CrGeSbO6 in P-421m | HSE06 hybrid DFT | calculated E$_g$ (direct): 2.26 eV | calculated density: 6.12 g/cm³ | signed distance to the hull of all other phases (positive above): 74 meV/atom
Rb$_3$GdI$_6$ in #5 | r2SCAN+rVV10 | hole effective mass at 18° from the c* axis: 2.4 m₀ | b-axis hole effective mass: 7.6 m₀ | m$_h$ at 18° to [100]: 8.7 m₀
vertical PtSeS/MoTeS heterostructure of monolayers | r2SCAN+rVV10 with HSE06 band edges | barrier height for electrons going from MoTeS to PtSeS: 0.115 eV
SiTe in #164 | r2SCAN+rVV10 | percentage of solar radiation absorbed by an opaque slab: 49 % | fraction of daylight transmitted by a 10-nm-thick film: 16 % | width of the hyperbolic region: 0.00 eV | average interband ε₂ between 800 and 2500 nm: 18
Ag$_2$Sc$_2$ZrS$_6$ in #162 | r2SCAN meta-GGA (remark: without LO-TO splitting) | top zone-centre optical mode: 333 1/cm
Pb3ZnSe2Te2 in Amm2 | DFT (PBEsol) | lowest Γ-point phonon frequency excluding acoustic modes (imaginary reported as negative): 26.78 1/cm
CsGaTe$_2$ in #15 | r2SCAN+rVV10 | magnetic moment: 0.0 Bohr magnetons per atom
Dy$_2$ZnS$_4$ in #62, sulfur-site fluorine, Wyckoff position 4c at (0.07, 0.25, 0.74) | r2SCAN with HSE06 band edges (remark: 4f levels left out) | transition level (1+/1−) above E$_v$: 2.85 eV | transition level (1+/1−) below E$_c$: 0.47 eV
K2PbCl4 in Pbam | r2SCAN+rVV10 | mean atoms-in-molecules (AIM) charge on K: 0.86 e | mean atoms-in-molecules (AIM) charge on Pb: 1.32 e | mean atoms-in-molecules (AIM) charge on Cl: -0.76 e
CsVO2(SeO3) in P21 | r2SCAN meta-GGA | b-axis hole effective mass: 15 m₀ | hole effective mass at 19° from the c* axis: 23 m₀ | m$_h$ at 19° to [100]: 30 m₀
monoclinic ZrO$_2$ in #14, zirconium-site strontium neighboring zirconium-site niobium | HSE06 hybrid DFT (remark: the host may rearrange around Nb_Zr–Sr_Zr(+1)) | metastable donor level (1+/0) above E$_v$: 1.20 eV | metastable donor level (1+/0) below E$_c$: 4.01 eV
WSi2O6 in C2/c, (100) surface, ending in 2 O over Si, from the bulk band edges | r2SCAN+U | conduction band minimum below the vacuum level: 3.6 eV
CaNiPtGe$_2$ in #119 | r2SCAN meta-GGA | average atomic basin volume of calcium from Bader analysis: 13.4 Å3 | average atomic basin volume of nickel from Bader analysis: 14.6 Å3 | average atomic basin volume of platinum from Bader analysis: 23.0 Å3 | average atomic basin volume of germanium from Bader analysis: 18.6 Å3
CoNi in #164 | r2SCAN meta-GGA | occupation n_3d per Co atom: 7.8 | band center ε_3d − E$_F$ of occupied Co states: -2.86 eV | occupation n_3d per Ni atom: 8.8 | band center ε_3d − E$_F$ of occupied Ni states: -2.43 eV
LuAg$_6$O$_8$Cl in #225 | r2SCAN meta-GGA | ħω_p (intraband, unscreened): 2.16 eV | percentage of solar radiation absorbed by an opaque slab: 70 % | fraction of daylight transmitted by a 10-nm-thick film: 55 % | average interband ε₂ between 800 and 2500 nm: 4.6
Na2ZnSn2S6 in Fdd2 | HSEsol | a: 12.920 Å | b-axis lattice constant: 23.480 Å | lattice parameter c: 7.281 Å; vs observed: a = 12.951, b = 23.58, c = 7.285 Å (293 K, diffraction, on the paper's own axes)
Zr$_2$VZn in #123 | r2SCAN meta-GGA | electronic DOS in a window of about ±0.2 eV centered on the Fermi energy: 1.340 states/eV per atom | average band velocity magnitude at E$_F$: 2.777 10⁵ m/s | Drude plasma energy ħω_p averaged over directions: 4.380 eV | intraband plasma energy for polarisation parallel to the basal plane: 4.674 eV | intraband plasma frequency ω$_p$ (E ∥ c): 3.723 eV | directionally averaged resistivity–mean free path product: 9.037 10⁻¹⁶ Ω m²
MgHf$_2$N in #12 | r2SCAN meta-GGA | cell volume per atom: 17 Å³ per atom
Li$_8$Fe$_4$O$_{11}$ in #1 | r2SCAN+U | E$_f$: -1.9 eV per atom
MnNb(PO4)2 in P21/m | r2SCAN+U | mean atoms-in-molecules (AIM) charge on Mn: 1.62 e | mean atoms-in-molecules (AIM) charge on Nb: 2.58 e | mean atoms-in-molecules (AIM) charge on P: 3.87 e | mean atoms-in-molecules (AIM) charge on O: -1.49 e
Ba$_3$(VO)$_2$(PO$_4$)$_4$ in #2, oxygen self-interstitial | r2SCAN with HSE06 band edges | double donor level (2+/1+) above E$_v$: 0.32 eV | double donor level (2+/1+) below E$_c$: 2.89 eV | donor level (1+/0) above E$_v$: 1.39 eV | donor level (1+/0) below E$_c$: 1.83 eV | transition level (0/2−) above E$_v$: 2.30 eV | transition level (0/2−) below E$_c$: 0.92 eV
TiPtZnAl in F-43m | r2SCAN meta-GGA | wavelength of the dip in R(λ): 460 nm | reflectivity at the dip: 38 %
YCuP$_2$ in #42 | r2SCAN meta-GGA | Im ε$_{inter}$ at ħω = 3 eV: 15 | Im ε$_{inter}$ at ħω = 5 eV: 9.0
Fe$_3$Co$_3$Ge$_2$ in #47 | r2SCAN meta-GGA | width of the hyperbolic region: 0.00 eV | average interband ε₂ between 800 and 2500 nm: 36
Ho$_3$Pt in #62, (001) slab, Pt-terminated, with Ho beneath | r2SCAN meta-GGA | vacuum work function: 3.4 eV
Li$_2$(SH)(SeH) in #26 | r2SCAN shifted to the HSE06 gap | refractive index n (λ → ∞): 1.80 | ion-clamped dielectric constant: 3.24 | refractive index at 589 nm: 1.84 | long-wavelength birefringence: 0.072 | Δn(589 nm): 0.073 | ν$_d$: 29
MnPdAuIn in #216 | r2SCAN meta-GGA | mean atoms-in-molecules (AIM) charge on Mn: 0.92 e | mean atoms-in-molecules (AIM) charge on Pd: -0.65 e | mean atoms-in-molecules (AIM) charge on Au: -0.95 e | mean atoms-in-molecules (AIM) charge on In: 0.67 e
Na$_2$SeI$_6$ in #148 | r2SCAN+rVV10 | shortest Se–I distance: 2.84 Å | shortest Na–I distance: 3.16 Å
hexagonal MoTe$_2$(0001) grown on monoclinic BaBiO$_3$(001) | r2SCAN+rVV10 | work of separation: 0.287 J m-2 | minimum atom–atom distance between film and substrate: 3.50 Å | dipole-induced potential shift at the interface: 0.578 eV
YHf2In4 in I4/mmm | r2SCAN meta-GGA | average interband ε₂ between 800 and 2500 nm: 33
Al_Si at the NiSi$_2$(110)/Si(110) interface, incorporated dose: 1.59x10^14 at/cm2 | HSE06 hybrid DFT (remark: an idealized interface; the same calculation in r2SCAN failed its lab check) | electron Schottky barrier height: 0.42 eV | hole barrier height: 0.73 eV
SrHOCl in #186 | DFT (PBEsol) | cell volume per atom: 18 Å³ per atom